When Sr3Pd2 (space group I4/mmm) is calculated with r²SCAN+rVV10, the bulk modulus K is 30 GPa. When Ni₃Ca₃Si₂ (space group #62) is calculated with r²SCAN, the bulk modulus K is 55 GPa. We ran HISS on SnPb₃O (space group #221) and found that its bulk modulus K is 62 GPa. We ran r²SCAN on ordered Ta₁.₈Nb₀.₂O₅ (space group #82) and found that its bulk modulus K is 183 GPa. When ZrScF₆ (space group #225) is calculated with PBEsol, the bulk modulus K is 92 GPa. When AuGaO2 (space group P63/mmc) is calculated with r²SCAN, the bulk modulus K is 179 GPa. When SnPtO₄ (space group #109) is calculated with r²SCAN, the bulk modulus K is 228 GPa. We ran LDA on Ag₃Li₂NaC₆ (space group #155) and found that its bulk modulus K is 45 GPa. When BiAgP₂S₆ (space group #2) is calculated with r²SCAN+rVV10, the bulk modulus K is 29 GPa. We ran r²SCAN+rVV10 on IrBr₃ (space group #12) and found that its bulk modulus K is 27 GPa. In experiments on Mg2GeO4 (phase not stated), the bulk modulus is 179 GPa. We ran rigid-ion Morse (force field) on Mg2GeO4 (space group Pbam) and found that its bulk modulus K is 176 GPa. We ran PBEsol on ullmannite-type PdSbS (space group P213) and found that its bulk modulus K is 106 GPa. When AlCoNi₂ (space group #139) is calculated with r²SCAN, the bulk modulus K is 191 GPa. When Bi₂MnY₆ (space group #189) is calculated with r²SCAN+rVV10, the bulk modulus K is 56 GPa. When SnPd₅Te₂ (space group #55) is calculated with r²SCAN, the bulk modulus K is 101 GPa. When Be4P2Te (space group I-4m2) is calculated with r²SCAN+rVV10, the bulk modulus K is 84 GPa. Measurements on ZrGeO4 (I41/a) find a bulk modulus of 238 GPa (high-pressure angle-dispersive powder X-ray diffraction). We ran r²SCAN on ZrGeO₄ (space group #88) and found that its bulk modulus K is 228 GPa. We ran r²SCAN on Y₅Ge₄ (space group #64) and found that its bulk modulus K is 75 GPa. When BaBe2N2 (space group I4/mcm) is calculated with PET-OMAD-S (machine-learned potential), the bulk modulus K is 100 GPa. Measurements on NbP (I41md) find a bulk modulus of 207 GPa (synchrotron XRD in a diamond anvil cell). We ran r²SCAN+rVV10 on NbP (space group #109) and found that its bulk modulus K is 199 GPa. When ScMnGe (space group P4/nmm) is calculated with r²SCAN, the bulk modulus K is 88 GPa. When Ti₁₆N₂₁ (space group #12) is calculated with r²SCAN, the bulk modulus K is 226 GPa. When In₈PtCa₂ (space group #123) is calculated with r²SCAN, the bulk modulus K is 54 GPa. We ran r²SCAN on Ca3Si2O7 (space group P21/c) and found that its bulk modulus K is 93 GPa.